Simulation summary

Task: estimate the DFT-PBEsol result for orthorhombic HfGeO₄ (hafnium germanate) (space group P2₁2₁2, No. 18).
Answer: volume per atom 10.7 A^3/atom
As measured, HfGeO4 (I41/a) has a volume of 10.34 Å³/atom (diffraction).

Task: estimate the DFT-r2SCAN result for spinel cadmium selenochromite (space group Fd3̄m, No. 227).
Answer: volume per atom 22.6 A^3/atom
Measurements on it find a volume of 22.07 Å³/atom (diffraction).

Task: estimate the DFT-r2SCAN result for tetragonal PdZnIn (space group I4/mmm, No. 139).
Answer: volume per atom 17.5 A^3/atom

Q: What does DFT-PBEsol give for tetragonal NaAlSe₂ (space group I4̄2d, No. 122)?
A: The volume per atom is 25.8 A^3/atom.
Experiment gives NaAlSe2 (C2/c) a volume of 24.88 Å³/atom (diffraction).